DFT results

Task: estimate the PET-OMat-S (machine-learned potential) result for Ni2AuTe6 in P-31m.
Answer: C44 21.30 GPa, Poisson's ratio from the Hill-averaged bulk and shear moduli 0.312, longitudinal wave velocity of the polycrystalline aggregate 3.257 km/s, speed of sound (shear waves, polycrystal) 1.702 km/s and Debye temperature derived from elastic moduli 195.9 K

Task: estimate the GGA-PBEsol result for BeInAlSe4 in I-4.
Answer: C44 35.80 GPa, Poisson's ratio from the Hill-averaged bulk and shear moduli 0.262, longitudinal wave velocity of the polycrystalline aggregate 4.083 km/s, speed of sound (shear waves, polycrystal) 2.319 km/s, Debye temperature derived from elastic moduli 267.6 K and directional harmonic mean hole mass ⟨1/mh*⟩⁻¹ 0.346 mₑ

Task: estimate the GGA-PBEsol result for L12 zirconium trialuminide in Pm-3m.
Answer: C44 79.86 GPa, Poisson's ratio from the Hill-averaged bulk and shear moduli 0.233, longitudinal wave velocity of the polycrystalline aggregate 6.939 km/s, speed of sound (shear waves, polycrystal) 4.096 km/s and Debye temperature derived from elastic moduli 527.2 K
Experiment gives ZrAl3 (I4/mmm) a Poisson's ratio of 0.19 (single crystal) and a Debye temperature of 577 K (single crystal, 295 K, from elastic constants, ultrasonic velocities).

Q: What does PET-OMat-S (machine-learned potential) give for NbNi2 in I4/mmm?
A: The C44 is 77.42 GPa and the Poisson's ratio from the Hill-averaged bulk and shear moduli is 0.354.

Task: estimate the MACE-MPA-0 (machine-learned potential) result for Ta2V4C3N3 in P3m1.
Answer: C44 71.97 GPa, Poisson's ratio from the Hill-averaged bulk and shear moduli 0.298, longitudinal wave velocity of the polycrystalline aggregate 6.457 km/s, speed of sound (shear waves, polycrystal) 3.462 km/s and Debye temperature derived from elastic moduli 542.0 K

Q: What does SevenNet-0 (machine-learned potential) give for In5BP3Sb3 in P3m1?
A: The C44 is 9.76 GPa, the Poisson's ratio from the Hill-averaged bulk and shear moduli is 0.362, the calculated Vickers hardness (empirical relation) is 2.145 GPa, the longitudinal wave velocity of the polycrystalline aggregate is 3.575 km/s, the speed of sound (shear waves, polycrystal) is 1.665 km/s and the Debye temperature derived from elastic moduli is 183.4 K.

Q: What does SevenNet-0 (machine-learned potential) give for CaTi2Ir3 in P4/mmm?
A: The C44 is 25.71 GPa, the Poisson's ratio from the Hill-averaged bulk and shear moduli is 0.396, the longitudinal wave velocity of the polycrystalline aggregate is 3.978 km/s, the speed of sound (shear waves, polycrystal) is 1.651 km/s and the Debye temperature derived from elastic moduli is 216.7 K.

Q: What does GGA-PBEsol give for Ga7N2P5 in R3m?
A: The C44 is 49.27 GPa, the Poisson's ratio from the Hill-averaged bulk and shear moduli is 0.271, the calculated Vickers hardness (empirical relation) is 7.886 GPa, the longitudinal wave velocity of the polycrystalline aggregate is 6.050 km/s, the speed of sound (shear waves, polycrystal) is 3.390 km/s and the Debye temperature derived from elastic moduli is 432.6 K.

Q: What does PET-OMat-S (machine-learned potential) give for Hg5SSe4 in R3m?
A: The C44 is 13.05 GPa, the Poisson's ratio from the Hill-averaged bulk and shear moduli is 0.341, the longitudinal wave velocity of the polycrystalline aggregate is 2.888 km/s, the speed of sound (shear waves, polycrystal) is 1.420 km/s and the Debye temperature derived from elastic moduli is 152.8 K.

Q: What does SevenNet-l3i5 (machine-learned potential) give for Zr4N2SbS in P-6m2 (remark: doubtful: it relaxed to a cell whose proportions differ from the given one's by over 8%)?
A: The C44 is 60.14 GPa, the Poisson's ratio from the Hill-averaged bulk and shear moduli is 0.353, the longitudinal wave velocity of the polycrystalline aggregate is 5.854 km/s, the speed of sound (shear waves, polycrystal) is 2.792 km/s and the Debye temperature derived from elastic moduli is 368.6 K.

Task: estimate the Stillinger-Weber (force field) result for HgS in R3m (on the lattice of CdS).
Answer: C44 21.93 GPa, Poisson's ratio from the Hill-averaged bulk and shear moduli 0.347, longitudinal wave velocity of the polycrystalline aggregate 3.650 km/s, speed of sound (shear waves, polycrystal) 1.767 km/s and Debye temperature derived from elastic moduli 202.6 K
Experiment gives unstrained HgS (cinnabar, P3121) a longitudinal speed of sound of 2.4 km/s and a transverse speed of sound of 1.27 km/s. Experiment gives unstrained HgS (phase not stated) a Debye temperature of 152 K (calorimetric, extrapolated to 0 K).

Q: What does PET-OMAD-S (machine-learned potential) give for PtNiSi4 in R-3m?
A: The C44 is 26.51 GPa, the Poisson's ratio from the Hill-averaged bulk and shear moduli is 0.418, the longitudinal wave velocity of the polycrystalline aggregate is 5.108 km/s, the speed of sound (shear waves, polycrystal) is 1.917 km/s and the Debye temperature derived from elastic moduli is 265.3 K.

Task: estimate the PET-OMAD-S (machine-learned potential) result for Cd3Zn3S2Te4 in P3m1.
Answer: C44 16.25 GPa, Poisson's ratio from the Hill-averaged bulk and shear moduli 0.336, longitudinal wave velocity of the polycrystalline aggregate 3.629 km/s, speed of sound (shear waves, polycrystal) 1.806 km/s and Debye temperature derived from elastic moduli 198.9 K

Q: What does PET-OMat-S (machine-learned potential) give for Mn3Co4Ge2 in P-3m1?
A: The C44 is 66.16 GPa, the Poisson's ratio from the Hill-averaged bulk and shear moduli is 0.300, the longitudinal wave velocity of the polycrystalline aggregate is 5.548 km/s, the speed of sound (shear waves, polycrystal) is 2.967 km/s and the Debye temperature derived from elastic moduli is 432.6 K.

Q: What does PET-OMAD-S (machine-learned potential) give for KLuO2 in P63/mmc?
A: The C44 is 51.08 GPa, the Poisson's ratio from the Hill-averaged bulk and shear moduli is 0.186, the longitudinal wave velocity of the polycrystalline aggregate is 4.274 km/s, the speed of sound (shear waves, polycrystal) is 2.655 km/s and the Debye temperature derived from elastic moduli is 355.3 K.

Task: estimate the PET-OMAD-S (machine-learned potential) result for NbTi2Mo5 in I4/mmm.
Answer: C44 33.17 GPa, Poisson's ratio from the Hill-averaged bulk and shear moduli 0.390, longitudinal wave velocity of the polycrystalline aggregate 5.379 km/s, speed of sound (shear waves, polycrystal) 2.286 km/s and Debye temperature derived from elastic moduli 308.6 K

Q: What does MEAM (force field) give for Co4Pd in I4/mmm?
A: The C44 is 120.2 GPa, the Poisson's ratio from the Hill-averaged bulk and shear moduli is 0.295, the longitudinal wave velocity of the polycrystalline aggregate is 6.134 km/s, the speed of sound (shear waves, polycrystal) is 3.308 km/s and the Debye temperature derived from elastic moduli is 482.2 K.

Task: estimate the GGA-PBEsol result for BaSrAuBi in F-43m.
Answer: C44 14.65 GPa, Poisson's ratio from the Hill-averaged bulk and shear moduli 0.292, longitudinal wave velocity of the polycrystalline aggregate 2.767 km/s, speed of sound (shear waves, polycrystal) 1.499 km/s and Debye temperature derived from elastic moduli 156.3 K

Q: What does PET-OMat-S (machine-learned potential) give for CdTi2C in R-3m?
A: The C44 is 46.25 GPa, the Poisson's ratio from the Hill-averaged bulk and shear moduli is 0.254, the longitudinal wave velocity of the polycrystalline aggregate is 5.798 km/s, the speed of sound (shear waves, polycrystal) is 3.330 km/s and the Debye temperature derived from elastic moduli is 444.9 K.

Task: estimate the r²SCAN result for AgBS2 in I-42d.
Answer: C44 17.16 GPa, highest Gamma-point phonon wavenumber of the calculated cell 647.0 cm-1, Poisson's ratio from the Hill-averaged bulk and shear moduli 0.384, longitudinal wave velocity of the polycrystalline aggregate 5.303 km/s, speed of sound (shear waves, polycrystal) 2.298 km/s and Debye temperature derived from elastic moduli 306.0 K

Q: What does PET-MAD-S 1.6 (machine-learned potential) give for BeCd2ZnTe4 in I-4?
A: The C44 is 27.53 GPa, the Poisson's ratio from the Hill-averaged bulk and shear moduli is 0.304, the longitudinal wave velocity of the polycrystalline aggregate is 3.578 km/s, the speed of sound (shear waves, polycrystal) is 1.900 km/s and the Debye temperature derived from elastic moduli is 203.9 K.

Q: What does PET-OMat-S (machine-learned potential) give for Rb2HgGeSe4 in I-42m?
A: The C44 is 4.61 GPa, the Poisson's ratio from the Hill-averaged bulk and shear moduli is 0.309, the longitudinal wave velocity of the polycrystalline aggregate is 2.346 km/s, the speed of sound (shear waves, polycrystal) is 1.233 km/s and the Debye temperature derived from elastic moduli is 129.7 K.

Q: What does PET-OMat-S (machine-learned potential) give for NbPdZn2 in P4/mmm?
A: The C44 is 92.78 GPa, the Poisson's ratio from the Hill-averaged bulk and shear moduli is 0.357, the longitudinal wave velocity of the polycrystalline aggregate is 4.706 km/s, the speed of sound (shear waves, polycrystal) is 2.221 km/s and the Debye temperature derived from elastic moduli is 299.1 K.

Q: What does EAM (force field) give for CoCu4Al2 in I4mm?
A: The C44 is 57.24 GPa, the Poisson's ratio from the Hill-averaged bulk and shear moduli is 0.349, the longitudinal wave velocity of the polycrystalline aggregate is 4.502 km/s, the speed of sound (shear waves, polycrystal) is 2.168 km/s and the Debye temperature derived from elastic moduli is 306.7 K.

Task: estimate the DFT-LDA result for Ir2Si in Fm-3m.
Answer: C44 46.50 GPa, Poisson's ratio from the Hill-averaged bulk and shear moduli 0.378, longitudinal wave velocity of the polycrystalline aggregate 4.961 km/s, speed of sound (shear waves, polycrystal) 2.200 km/s and Debye temperature derived from elastic moduli 304.2 K

Q: What does MACE-MPA-0 (machine-learned potential) give for Mn6AlGe in P-6m2 (remark: not the ground state)?
A: The C44 is 42.73 GPa, the Poisson's ratio from the Hill-averaged bulk and shear moduli is 0.281, the longitudinal wave velocity of the polycrystalline aggregate is 4.747 km/s, the speed of sound (shear waves, polycrystal) is 2.621 km/s and the Debye temperature derived from elastic moduli is 380.0 K.

Q: What does PET-MAD-S 1.6+D3(BJ) (machine-learned potential) give for Sr3W2O9 in R-3m?
A: The C44 is 55.19 GPa, the Poisson's ratio from the Hill-averaged bulk and shear moduli is 0.272, the longitudinal wave velocity of the polycrystalline aggregate is 5.514 km/s, the speed of sound (shear waves, polycrystal) is 3.084 km/s and the Debye temperature derived from elastic moduli is 438.5 K.

Task: estimate the PET-OMat-S (machine-learned potential) result for ScCo2TaO6 in R3.
Answer: C44 71.44 GPa, Poisson's ratio from the Hill-averaged bulk and shear moduli 0.319, longitudinal wave velocity of the polycrystalline aggregate 6.382 km/s, speed of sound (shear waves, polycrystal) 3.289 km/s and Debye temperature derived from elastic moduli 487.9 K

Task: estimate the PET-OMAD-S (machine-learned potential) result for Mg3BN3 in P4/mmm (at 5 GPa).
Answer: C44 39.18 GPa and Poisson's ratio from the Hill-averaged bulk and shear moduli 0.287

Task: estimate the PET-OMat-S (machine-learned potential) result for MoCo3Si5 in I-4m2.
Answer: C44 71.09 GPa, Poisson's ratio from the Hill-averaged bulk and shear moduli 0.309, longitudinal wave velocity of the polycrystalline aggregate 6.790 km/s, speed of sound (shear waves, polycrystal) 3.568 km/s and Debye temperature derived from elastic moduli 500.1 K

Task: estimate the GGA-PBEsol result for In3AlAs2Sb2 in P3m1.
Answer: C44 18.91 GPa, Poisson's ratio from the Hill-averaged bulk and shear moduli 0.305, calculated Vickers hardness (empirical relation) 3.394 GPa, longitudinal wave velocity of the polycrystalline aggregate 3.884 km/s, speed of sound (shear waves, polycrystal) 2.057 km/s and Debye temperature derived from elastic moduli 220.6 K

Q: What does vdW-DF-cx give for MgGeSe2 in P4/mmm?
A: The C44 is 30.25 GPa, the Poisson's ratio from the Hill-averaged bulk and shear moduli is 0.228, the longitudinal wave velocity of the polycrystalline aggregate is 5.063 km/s, the speed of sound (shear waves, polycrystal) is 3.007 km/s and the Debye temperature derived from elastic moduli is 354.1 K.